Hg3 La2 Pt3 [Amm2], biaxially strained by -2.4% in the (001) plane by PET-OMAD-S (machine-learned potential) → average volume per atom 21.8 Å^3/atom
SnGe4Si7 [P3m1], -1.5% biaxial strain in the (0001) plane by PET-OMat-S (machine-learned potential) → average volume per atom 22.0 Å^3/atom
Pb2Ni(PO4)2 [P21/c] by r2SCAN+U → average volume per atom 13.3 Å^3/atom [experimental value: volume = 13.26 Å³/atom (293 K, diffraction)]
Ca1 F6 Ni1 Sr1 [P-31c] by r2SCAN+U → average volume per atom 15.3 Å^3/atom
Ir1 Mn2 O9 Ra3 [R-3m] by r2SCAN+U → average volume per atom 14.4 Å^3/atom
strontium iodide (SrI2) [Pbca] by r2SCAN+rVV10 → average volume per atom 41.2 Å^3/atom [experimental value: volume = 41.18 Å³/atom (diffraction)]
Co3 Fe1 [P4/nmm] by r2SCAN → average volume per atom 11.2 Å^3/atom
Al3 Cu4 [I4/mmm] by PBEsol → average volume per atom 12.7 Å^3/atom